1. Ag$_2$PdO$_2$ [Immm, No. 71]: BEEF-vdW volume 14.7 Å3/atom; vs measured: volume = 13.56 Å³/atom (diffraction)
2. Ti$_5$Ga$_6$ [Immm, No. 71]: r²SCAN volume 16.0 Å3/atom